Simulation summary

HISS gives tetragonal Be1 N4 Si2 Zn1 [No. 82] a computed band gap by HISS of 5.54 eV and a computed excess of the least direct gap over the band gap by HISS of 0.16 eV. HISS predicts that delafossite AgScO₂ [No. 166] has a computed band gap by HISS of 4.25 eV and a computed excess of the least direct gap over the band gap by HISS of 0.48 eV. Experiment gives it an optical gap of 3.8 eV (powder, diffuse reflectance). HISS gives orthorhombic silver metagermanate [No. 19] a computed band gap by HISS of 2.01 eV and a computed excess of the least direct gap over the band gap by HISS of 0.00 eV. Measurements on Ag2GeO3 (phase not stated) find a band gap of 1.8 eV. HISS predicts that rhombohedral Al1 In1 O6 Zn3 [No. 160] has a computed band gap by HISS of 4.03 eV and a computed excess of the least direct gap over the band gap by HISS of 0.00 eV.